First-principles data

crystal; symmetry; theory; constant-pressure heat capacity C_p at room temperature computed with the r2SCAN functional [J/(mol K)]; experimental value
LiF; Fm-3m; r²SCAN+rVV10, quasi-harmonic to first order, at constant pressure, with the electrons' part, if any; 42.2; heat capacity 41.6 J/(mol K) (298 K)
Ni₂MgLa₂; P4/mbm; r²SCAN, quasi-harmonic to first order, at constant pressure, with the electrons' part, if any; 127.0; -
rocksalt zinc(II) oxide (ZnO); Fm3̄m; r²SCAN, quasi-harmonic to first order, at constant pressure, with the electrons' part, if any; 44.0; ZnO (zincite, P63mc): heat capacity 40.25 J/(mol K) (298 K)
Pb₂CdPd₅Mg₂; R3m; r²SCAN, quasi-harmonic to first order, at constant pressure, with the electrons' part, if any; 257; -
cubic nickel diphosphide (NiP2); Pa3̄; r²SCAN, quasi-harmonic to first order, at constant pressure, with the electrons' part, if any; 62.7; heat capacity 66.96 J/(mol K) (cubic pyrite type, ceramic, 303.64 K, calorimetry with 4He cooling)
LiNbTe2; P63/mmc; r²SCAN, quasi-harmonic to first order, at constant pressure; 96.0; -
AuPd₂Mg₃H₃; Pmmm; r²SCAN, quasi-harmonic to first order, at constant pressure; 186.3; -
TmRu3B2; P6/mmm; r²SCAN, quasi-harmonic to first order, at constant pressure, with the electrons' part, if any; 132.6; -
Zn₅Tm; P6/mmm; r²SCAN, quasi-harmonic to first order, at constant pressure, with the electrons' part, if any; 149.4; -
La₄Ge₃; I4̄3d; r²SCAN, quasi-harmonic to first order, at constant pressure, with the electrons' part, if any; 172.9; -
skutterudite cobalt triphosphide (CoP3); -; r²SCAN, quasi-harmonic to first order, at constant pressure, with the electrons' part, if any; 80.8; -
RhCa₂H₆; Fm3̄m; r²SCAN, quasi-harmonic to first order, at constant pressure, with the electrons' part, if any; 114.3; -
YNiC; P42/mmc; r²SCAN, quasi-harmonic to first order, at constant pressure, with the electrons' part, if any; 61.2; -
orthorhombic palladium diselenide (PdSe2); Pbca; r²SCAN+rVV10, quasi-harmonic to first order, at constant pressure; 71.1; -
Sn₇In; P4̄3m; r²SCAN, quasi-harmonic to first order, at constant pressure, with the electrons' part, if any; 196.0; -
NaBaTa2O6; P4/mmm; r²SCAN, quasi-harmonic to first order, at constant pressure, with the electrons' part, if any; 205; -
LiNb4S8; R3m; r²SCAN, quasi-harmonic to first order, at constant pressure; 292; -
CaGeN2; I-42d; r²SCAN, quasi-harmonic to first order, at constant pressure, with the electrons' part, if any; 75.2; -
BaCuCrS3; Cmcm; r²SCAN, quasi-harmonic to first order, at constant pressure, with the electrons' part, if any; 141.6; -
BaHfB₂O₆; R3̄; r²SCAN, quasi-harmonic to first order, at constant pressure; 165; -
Rb₄OBr₂; I4/mmm; r²SCAN, quasi-harmonic to first order, at constant pressure, with the electrons' part, if any; 181.3; -
RbSn2(PO4)3; R-3; r²SCAN, quasi-harmonic to first order, at constant pressure, with the electrons' part, if any; 299; -
delafossite CuLaO₂; R3̄m; r²SCAN, quasi-harmonic to first order, at constant pressure; 84.4; -
BeNiCoSi; F4̄3m; r²SCAN, quasi-harmonic to first order, at constant pressure, with the electrons' part, if any; 84.8; -